{"compound": "orthorhombic ZrCuCsS3", "space_group": "Cmcm, #63", "system": "on the r2SCAN structure", "observed": "band gap = 1.42 eV (diffuse reflectance)", "method": "DD-RSH-CAM with spin-orbit coupling", "calculated smallest direct band-gap energy Eg,dir [eV]": 1.99}
{"compound": "monoclinic NpCs5O5", "space_group": "C2/m, #12", "method": "r²SCAN+U", "total magnetic moment per atom [Bohr magnetons per atom]": 0.00}
{"compound": "ilmenite-type CuVO3", "space_group": "R-3", "system": "+4.5% uniaxial strain along [0001]", "method": "r2SCAN", "calculated minimum vertical band gap [eV]": 0.805}
{"compound": "Ag2Zn2AlGaSe6", "space_group": "P1", "method": "PET-OMAD-S (machine-learned potential)", "volume per atom [Å³ per atom]": 23.6}
{"compound": "tetragonal Co2NaSe2", "space_group": "I4/mmm, #139", "method": "r2SCAN", "maximum on-site magnetic moment [μB]": 2.19, "volume magnetization μ0M [T]": 0.00, "abs((N_↑ − N_↓)/(N_↑ + N_↓)) at EF [%]": 0.00, "magnetic energy difference ΔE = E_other − EFM (lowest-energy other order) [meV per magnetic atom]": -8}
{"compound": "monoclinic CrSr2SbO6", "space_group": "C2/m, #12", "observed": "CrSr2SbO6 (P-1): ordered moment = 2.368 μB (for Cr, 2 K, neutron powder diffraction)", "method": "r²SCAN+U", "maximum integrated spin magnetization within an atomic sphere [μB]": 2.43}
{"compound": "tetragonal Cu2Pd5Hf", "space_group": "I4/mmm, #139", "method": "r2SCAN", "electric field gradient Vzz at Hf [×10²¹ V/m²]": -2.92, "quadrupole asymmetry parameter for hafnium": 0.00, "size of the Hf NMR quadrupolar coupling CQ [MHz]": 238, "highest nuclear quadrupole resonance frequency of hafnium [MHz]": 51.0, "electric field gradient Vzz at Cu [×10²¹ V/m²]": 0.13, "quadrupole asymmetry parameter for copper": 0.00}
{"compound": "Zn5S2Se3", "space_group": "R-3m", "method": "SevenNet-0 (machine-learned potential)", "minimum optical phonon frequency ω_min at the Γ point (imaginary modes negative) [cm-1]": -70.16}